Simulation summary

monoclinic Ni2Co (C2/m) by r2SCAN -> formation energy from the elements 0.01 eV/atom
orthorhombic moly disilicide (Cccm), spin-restricted by r2SCAN -> formation energy from the elements -0.45 eV/atom; vs experiment: MoSi2 (I4/mmm): formation enthalpy = -132 kJ/mol (298 K, Knudsen effusion)
chalcopyrite magnesium silicon diphosphide by r2SCAN -> formation energy from the elements -0.53 eV/atom
rhombohedral Li5H4F (R-3m) by r2SCAN+D3(BJ) -> formation energy from the elements -1.05 eV/atom